DFT results

According to HSE12s, tetragonal Hf₃MoRu₂ (P4/mmm) (remark: doubtful) has a density of states within about 0.2 eV of the Fermi level of 0.572 states/eV per atom. At the r2SCAN meta-GGA level, trigonal ordered In₀.₅Ga₀.₅P₀.₂₅As₀.₇₅ (P3m1) (+3.6% [0001] uniaxial strain) shows a lattice constant a of 4.085 Å, a lattice constant c of 14.11 Å, a density of 5.086 g/cm³, a mean distance to the nearest neighbour of 2.522 Å, a shortest distance from Ga to its first shell of neighbours of 2.478 Å and a longest distance from Ga to its first shell of neighbours of 2.508 Å. According to r2SCAN meta-GGA, the (100) surface plane of tetragonal In₈Al (I4/mmm) (15.2 Å slab) has a surface energy of 0.4 J/m2. According to G0W0@r2SCAN, hexagonal ScHfN₂ (P6₃/mmc) (start: r²SCAN) has a lifetime of electrons at 2 eV by G0W0 of 7.5 fs, an inelastic mean free path of electrons at 2 eV by G0W0 of 2.6 nm, a lifetime of holes at 2 eV by G0W0 of 7.8 fs, an inelastic mean free path of holes at 2 eV by G0W0 of 3.4 nm and an inelastic mean free path of electrons at 5 eV by G0W0 of 0.7 nm. In experiments on CuScO2 (3-layer polytype, R-3m), the optical gap is 3.88 eV (powder, UV-vis absorption spectra). At the r2SCAN meta-GGA level, hexagonal delafossite CuScO₂ shows a calculated least direct gap of 2.57 eV. According to r2SCAN meta-GGA, hexagonal LaAg₂Al (P6₃/mmc) has a mean Bader charge (La) of 1.52 e, a mean Bader charge (Ag) of -1.08 e and a mean Bader charge (Al) of 0.64 e. Measurements on La2NiMnO6 (P21/c) find a net moment of 0.495 μB/atom (roughly, at 5 K, from the saturation magnetisation, on a polycrystal). Measurements on La2NiMnO6 (double perovskite) find an ordered moment of 3 μB (ceramic, for Mn, neutron diffraction). According to r2SCAN+U, La2NiMnO6 (P21/c) has a largest atomic moment of 2.73 μB, a magnetisation of 0.50 T and a lead of parallel spins over the best other order of 30 meV per magnetic atom. At the r2SCAN meta-GGA level, orthorhombic Ba₃GaAlGe₂ (Imm2) shows a phonon energy below which half of the resistivity at 77 K lies of 11 meV. At the r2SCAN shifted to the HSE06 gap level, rhombohedral CaLa₂ZrO₆ (R-3) shows a refractive index at 589 nm (across c) of 2.05 and a refractive index at 589 nm (along c) of 1.99. According to HSE06 + spin-orbit coupling, orthorhombic BaAu₂SiS₄ (I222) has a undoped conductivity over relaxation time (a, 900 K) of 0.00013 ×10¹⁸ per Ω m s, a undoped conductivity over relaxation time (b, 900 K) of 0.00016 ×10¹⁸ per Ω m s and a undoped conductivity over relaxation time (c, 900 K) of 0.00014 ×10¹⁸ per Ω m s. At the r2SCAN+U level, triclinic Fe₂HfSnO₆ (P1) shows an elastic constant (C24) of 11.7 GPa, an elastic constant (C25) of -3.5 GPa, an elastic constant (C26) of -3.2 GPa, an elastic constant (C34) of -4.5 GPa, an elastic constant (C35) of -0.3 GPa and an elastic constant (C36) of 0.0 GPa. According to HSE06 + spin-orbit coupling, holes in rhombohedral GaSiTe (R-3m) has a Seebeck coefficient at 600 K (doping 1e+18 per cm³) of 452 μV/K, a Seebeck coefficient at 600 K (doping 1e+19 per cm³) of 259 μV/K and a Seebeck coefficient at 600 K (doping 1e+20 per cm³) of 102 μV/K. When HgS (red, P3121) is measured, the density is 8.09 g/cm³ (298 K). At the r2SCAN+rVV10 level, hexagonal HgS (P6₃/m) shows a density of 6.29 g/cm³. According to DFT-LDA, the (11-20) surface plane of rhombohedral Mg₃Hf₂ (R-3m) (9.5 Å slab) has a density of states within about 0.2 eV of the Fermi level of 0.779 states/eV per atom. According to r2SCAN meta-GGA, hexagonal Hf₄WC₅ (P6₃/mmc) has a shear modulus of 206 GPa and a Young's modulus of 494 GPa. According to HSE06 + spin-orbit coupling, electrons in orthorhombic TiCoP (Pnma) has a Seebeck coefficient at 300 K (doping 1e+18 per cm³) of -10 μV/K, a Seebeck coefficient at 300 K (doping 1e+19 per cm³) of -10 μV/K, a Seebeck coefficient at 300 K (doping 1e+20 per cm³) of -15 μV/K and a Seebeck coefficient at 300 K (doping 1e+21 per cm³) of -30 μV/K.